DFT results

At the r2SCAN level, In3AlN3Sb (space group P3m1) shows a density of states within about 0.2 eV of the Fermi level of 0.169 states/eV per atom.
According to rSCAN, D022 MoNi3 (space group I4/mmm) has a density of states within about 0.2 eV of the Fermi level of 0.721 states/eV per atom and a mean Fermi velocity of 3.234 10⁵ m/s.
According to rVV10, trigonal MoNbSSe₃ (space group No. 156) has a density of states within about 0.2 eV of the Fermi level of 0.496 states/eV per atom.
At the AM05 level, tetragonal Ag₂NbZr₃ (space group No. 123) shows a density of states within about 0.2 eV of the Fermi level of 1.094 states/eV per atom.
According to PBEsol, a (110)-oriented surface of tetragonal PdMoHf₂ (space group No. 123) (film 9.3 angstroms in thickness) has a density of states within about 0.2 eV of the Fermi level of 1.070 states/eV per atom.
According to rev-vdW-DF2, tetragonal Sc₂PSe (space group No. 123) (in the unit cell of Sc₂AsSe) has a density of states within about 0.2 eV of the Fermi level of 0.410 states/eV per atom and a mean Fermi velocity of 6.044 10⁵ m/s.
According to r2SCAN+rVV10, Sc3RhCo2Ge3 (space group Amm2) has a density of states within about 0.2 eV of the Fermi level of 0.416 states/eV per atom.
As measured, unstrained Fe3Ge (Pm-3m) has an ordered moment of 2.2 μB (for Fe, by magnetisation measurements). According to PBEsol, D03 Fe₃Ge (+1% axial strain in the [111] direction) has a density of states within about 0.2 eV of the Fermi level of 0.764 states/eV per atom, a mean Fermi velocity of 2.728 10⁵ m/s, a spin polarisation near the Fermi level of -21.92 %, a largest spin moment on one atom of 2.528 μB, a magnetocrystalline anisotropy (positive for an easy axis) of 0.000 meV/atom and a magnetocrystalline anisotropy per volume (positive for an easy axis) of -0.002 MJ/m³.
According to BEEF-vdW, AuSnBi (space group I4mm) (on the lattice of AgSnBi) (remark: doubtful) has a density of states within about 0.2 eV of the Fermi level of 0.502 states/eV per atom and a mean Fermi velocity of 7.641 10⁵ m/s.
At the PBEsol level, a (100)-oriented surface of tetragonal Pt₂LaMg₂ (space group No. 139) (film 10.2 angstroms in thickness) (remark: doubtful) shows a density of states within about 0.2 eV of the Fermi level of 0.380 states/eV per atom.
At the LDA level, monoclinic NiPd₃Mn₂ (space group No. 12) shows a density of states within about 0.2 eV of the Fermi level of 0.780 states/eV per atom, a spin polarisation near the Fermi level of -11.23 % and a largest spin moment on one atom of 3.627 μB.
According to PBEsol, a (010)-oriented surface of orthorhombic MoW₂Ta (space group No. 44) (film 6.7 angstroms in thickness) (remark: doubtful) has a density of states within about 0.2 eV of the Fermi level of 0.962 states/eV per atom.
At the SCAN level, orthorhombic GaIn₂P₃ (space group No. 71) shows a density of states within about 0.2 eV of the Fermi level of 0.517 states/eV per atom.
According to r2SCAN, cubic AuMoTa₂ (space group No. 225) has a density of states within about 0.2 eV of the Fermi level of 0.643 states/eV per atom and a mean Fermi velocity of 4.349 10⁵ m/s.
At the r2SCAN level, orthorhombic AuScC₂ (space group No. 38) shows a density of states within about 0.2 eV of the Fermi level of 0.370 states/eV per atom, a mean Fermi velocity of 4.504 10⁵ m/s, a Drude plasma energy (mean over directions) of 4.043 eV and a resistivity times mean free path, ρλ (mean over directions) of 16.59 10⁻¹⁶ Ω m².
At the PBEsol level, tetragonal Al₅TaTi₄ (space group No. 123) (under biaxial strain of -0.8% in the (001) plane) shows a density of states within about 0.2 eV of the Fermi level of 0.792 states/eV per atom, an energy relative to the unstrained cell of 1.319 meV/atom and a mean in-plane stress, positive in tension of -1.601 GPa.
According to rMS-RPBEl, tetragonal CuSr₂Ba₂ (space group No. 123) has a density of states within about 0.2 eV of the Fermi level of 0.993 states/eV per atom.
At the LDA level, tetragonal Al₃ZnLa (space group No. 119) shows a density of states within about 0.2 eV of the Fermi level of 0.287 states/eV per atom.
According to HSE06, tetragonal Hf₃Si₂ (space group No. 127) (under biaxial strain of -2% in the (110) plane) has a density of states within about 0.2 eV of the Fermi level of 0.513 states/eV per atom, an energy relative to the unstrained cell of 13.94 meV/atom and a mean in-plane stress, positive in tension of -6.248 GPa.
At the BEEF-vdW level, hexagonal SnCu₃ (space group No. 194) (remark: doubtful) shows a density of states within about 0.2 eV of the Fermi level of 0.295 states/eV per atom.
According to vdW-DF-cx, hexagonal SnNi₃ (space group No. 194) (+1.2% axial strain in the [1-100] direction) has a density of states within about 0.2 eV of the Fermi level of 0.591 states/eV per atom.
According to GAM, Zr3C (space group R-3m) has a density of states within about 0.2 eV of the Fermi level of 0.974 states/eV per atom and a mean Fermi velocity of 2.607 10⁵ m/s.
According to LDA, monoclinic NiPdCoFe (space group No. 10) has a density of states within about 0.2 eV of the Fermi level of 0.986 states/eV per atom, a mean Fermi velocity of 3.060 10⁵ m/s, a spin polarisation near the Fermi level of -66.57 % and a largest spin moment on one atom of 2.721 μB.
According to rMS-RPBEl, a (10-10)-oriented surface of trigonal PdCoSb₂ (space group No. 164) (film 17.1 angstroms in thickness) has a density of states within about 0.2 eV of the Fermi level of 0.594 states/eV per atom.
According to optB88-vdW, rhombohedral Al₂Co₄RuCr (space group No. 166) has a density of states within about 0.2 eV of the Fermi level of 0.690 states/eV per atom, a spin polarisation near the Fermi level of 50.52 % and a largest spin moment on one atom of 1.847 μB.
At the r2SCAN level, trigonal Pd₂LaCaAs₂ (space group No. 164) ((0001) in-plane biaxial strain of -2.25%, no out-of-plane cell relaxation) shows a density of states within about 0.2 eV of the Fermi level of 0.222 states/eV per atom, an energy relative to the unstrained cell of 20.66 meV/atom and a mean in-plane stress, positive in tension of -7.044 GPa.
At the TASK level, trigonal Bi₂Tl₂Se₅ (space group No. 164) shows a density of states within about 0.2 eV of the Fermi level of 0.245 states/eV per atom.
According to PBEsol, a (010)-oriented surface of orthorhombic Rh₅V (space group No. 65) (film 11.2 angstroms in thickness) has a density of states within about 0.2 eV of the Fermi level of 1.026 states/eV per atom.
According to HSE06, the (001) surface of Ru4Ni3 (space group C2/m) (7.6 Å film) has a density of states within about 0.2 eV of the Fermi level of 0.861 states/eV per atom.
According to HSE06, HfZr2N (space group C2) (-1% uniaxial strain along [100]) has a density of states within about 0.2 eV of the Fermi level of 0.234 states/eV per atom, an energy relative to the unstrained cell of 1.142 meV/atom and a uniaxial stress, positive in tension of -1.982 GPa.
According to PBEsol, tetragonal AlAu₂Cd (space group No. 123) has a density of states within about 0.2 eV of the Fermi level of 0.252 states/eV per atom, a mean Fermi velocity of 11.57 10⁵ m/s, a shear modulus (Hill average) of 19.40 GPa, a Young's modulus (Hill average) of 55.32 GPa, an elastic constant C11 of 134.3 GPa and an elastic constant C12 of 123.8 GPa.
According to r2SCAN+rVV10, L10 titanium aluminide has a density of states within about 0.2 eV of the Fermi level of 0.793 states/eV per atom and a mean Fermi velocity of 4.094 10⁵ m/s.